Task: estimate the r2SCAN+rVV10 result for BaSnS2 (Pm).
Answer: highest phonon frequency 339 cm-1, highest longitudinal phonon frequency at gamma 337 cm-1, mean phonon frequency 147 cm-1, Debye temperature of the mean phonon frequency 283 K, widest phonon gap 33 cm-1 and zero point energy 27.4 meV/atom
Measurements on BaSnS2 (monoclinic, P21/c) find a Debye temperature of 198 K (powder, calorimetric, heat capacity).

Task: estimate the r2SCAN result for MgHg2 (I4/mmm).
Answer: highest phonon frequency 221 cm-1, mean phonon frequency 90 cm-1, Debye temperature of the mean phonon frequency 173 K, widest phonon gap 52 cm-1, zero point energy 16.7 meV/atom and isochoric specific heat at 298 K 0.172 J/(g K)

Task: estimate the r2SCAN+U result for Sr2CrVO6 (Fm-3m).
Answer: highest phonon frequency 794 cm-1, mean phonon frequency 339 cm-1, Debye temperature of the mean phonon frequency 651 K, widest phonon gap 134 cm-1, zero point energy 63.1 meV/atom and isochoric specific heat at 298 K 0.523 J/(g K)

Q: What does r2SCAN+U give for Ba2La2Mn4O11 (Cmmm) (remark: may be too low, without LO-TO splitting)?
A: The highest phonon frequency is 679 cm-1.

Task: estimate the r2SCAN result for β-strontium imide.
Answer: highest phonon frequency 3324 cm-1, mean phonon frequency 638 cm-1, Debye temperature of the mean phonon frequency 1223 K, widest phonon gap 2509 cm-1, zero point energy 118.6 meV/atom and isochoric specific heat at 298 K 0.525 J/(g K)

Task: estimate the r2SCAN+rVV10 result for Cs2PtO2 (I4/mmm).
Answer: highest phonon frequency 781 cm-1, mean phonon frequency 188 cm-1, Debye temperature of the mean phonon frequency 360 K, widest phonon gap 467 cm-1, zero point energy 34.9 meV/atom and isochoric specific heat at 298 K 0.226 J/(g K)

Q: What does r2SCAN give for Ca6Co(CN2)2N3 (P21212)?
A: The highest phonon frequency is 2094 cm-1, the highest longitudinal phonon frequency at gamma is 2094 cm-1, the mean phonon frequency is 411 cm-1, the Debye temperature of the mean phonon frequency is 789 K, the widest phonon gap is 736 cm-1 and the zero point energy is 76.5 meV/atom.

Task: estimate the r2SCAN result for K3PtH5 (P4/mbm).
Answer: highest phonon frequency 2122 cm-1, mean phonon frequency 585 cm-1, Debye temperature of the mean phonon frequency 1122 K, widest phonon gap 886 cm-1, zero point energy 108.8 meV/atom and isochoric specific heat at 298 K 0.452 J/(g K)

Task: estimate the r2SCAN result for alpha-copper(II) niobate.
Answer: highest phonon frequency 883 cm-1, highest longitudinal phonon frequency at gamma 883 cm-1, mean phonon frequency 373 cm-1, Debye temperature of the mean phonon frequency 715 K, widest phonon gap 0 cm-1 and zero point energy 69.3 meV/atom

Task: estimate the r2SCAN result for SrTiN2 (P4/nmm).
Answer: highest phonon frequency 848 cm-1, highest longitudinal phonon frequency at gamma 848 cm-1, mean phonon frequency 349 cm-1, Debye temperature of the mean phonon frequency 670 K, widest phonon gap 0 cm-1 and zero point energy 65.0 meV/atom

Q: What does r2SCAN give for L12 FePt3 (Pm-3m)?
A: The highest phonon frequency is 220 cm-1, the mean phonon frequency is 135 cm-1, the Debye temperature of the mean phonon frequency is 259 K, the widest phonon gap is 0 cm-1, the zero point energy is 25.1 meV/atom and the isochoric specific heat at 298 K is 0.150 J/(g K).

Task: estimate the r2SCAN result for D019 Fe3Sn.
Answer: highest phonon frequency 269 cm-1, mean phonon frequency 169 cm-1, Debye temperature of the mean phonon frequency 323 K, widest phonon gap 0 cm-1, zero point energy 31.3 meV/atom and isochoric specific heat at 298 K 0.328 J/(g K)

Q: What does r2SCAN give for Cr3B4 (Immm)?
A: The highest phonon frequency is 945 cm-1, the mean phonon frequency is 477 cm-1, the Debye temperature of the mean phonon frequency is 915 K, the widest phonon gap is 121 cm-1, the zero point energy is 88.7 meV/atom and the isochoric specific heat at 298 K is 0.574 J/(g K).

Task: estimate the r2SCAN result for TbAsO4 (I41/amd).
Answer: highest phonon frequency 941 cm-1, highest longitudinal phonon frequency at gamma 935 cm-1, mean phonon frequency 389 cm-1, Debye temperature of the mean phonon frequency 746 K, widest phonon gap 261 cm-1 and zero point energy 72.4 meV/atom

Task: estimate the r2SCAN result for Cu3SbF12 (Im-3m) (remark: has imaginary modes; may be too low, without LO-TO splitting).
Answer: highest phonon frequency 698 cm-1

Task: estimate the r2SCAN+U result for Sr2MnO3F (P4/nmm).
Answer: highest phonon frequency 773 cm-1, highest longitudinal phonon frequency at gamma 710 cm-1, mean phonon frequency 274 cm-1, Debye temperature of the mean phonon frequency 525 K, widest phonon gap 0 cm-1 and zero point energy 50.9 meV/atom

Q: What does r2SCAN+rVV10 give for Mg2HgSe3 (Cc)?
A: The highest phonon frequency is 325 cm-1, the highest longitudinal phonon frequency at gamma is 325 cm-1, the mean phonon frequency is 162 cm-1, the Debye temperature of the mean phonon frequency is 312 K, the widest phonon gap is 95 cm-1 and the zero point energy is 30.2 meV/atom.

Q: What does r2SCAN give for NaPO3NH3 (sodium hydrogen phosphoramidate) (P63)?
A: The highest phonon frequency is 3127 cm-1, the highest longitudinal phonon frequency at gamma is 3127 cm-1, the mean phonon frequency is 911 cm-1, the Debye temperature of the mean phonon frequency is 1748 K, the widest phonon gap is 1361 cm-1 and the zero point energy is 169.5 meV/atom.

Q: What does r2SCAN+U give for NiAlCrO4 (P41)?
A: The highest phonon frequency is 743 cm-1, the highest longitudinal phonon frequency at gamma is 738 cm-1, the mean phonon frequency is 426 cm-1, the Debye temperature of the mean phonon frequency is 818 K, the widest phonon gap is 0 cm-1 and the zero point energy is 79.3 meV/atom.

Q: What does r2SCAN+rVV10 give for C6H8N2 (P21/c)?
A: The highest phonon frequency is 3127 cm-1, the mean phonon frequency is 1216 cm-1, the Debye temperature of the mean phonon frequency is 2332 K, the widest phonon gap is 1417 cm-1, the zero point energy is 226.1 meV/atom and the isochoric specific heat at 298 K is 1.27 J/(g K).

Q: What does r2SCAN give for NiP (nickel monophosphide) (Pbca)?
A: The highest phonon frequency is 394 cm-1, the mean phonon frequency is 254 cm-1, the Debye temperature of the mean phonon frequency is 487 K, the widest phonon gap is 25 cm-1, the zero point energy is 47.2 meV/atom and the isochoric specific heat at 298 K is 0.486 J/(g K).

Q: What does r2SCAN+U+rVV10 give for In2Cr3F8 (P-1)?
A: The highest phonon frequency is 573 cm-1, the highest longitudinal phonon frequency at gamma is 573 cm-1, the mean phonon frequency is 234 cm-1, the Debye temperature of the mean phonon frequency is 449 K, the widest phonon gap is 51 cm-1 and the zero point energy is 43.6 meV/atom.

Task: estimate the r2SCAN result for La2ScAlS6 (P21/c).
Answer: highest phonon frequency 410 cm-1, highest longitudinal phonon frequency at gamma 410 cm-1, mean phonon frequency 204 cm-1, Debye temperature of the mean phonon frequency 392 K, widest phonon gap 0 cm-1 and zero point energy 38.0 meV/atom

Task: estimate the r2SCAN result for AgFeCr4Se8 (F-43m) (remark: may be too low, without LO-TO splitting).
Answer: highest phonon frequency 283 cm-1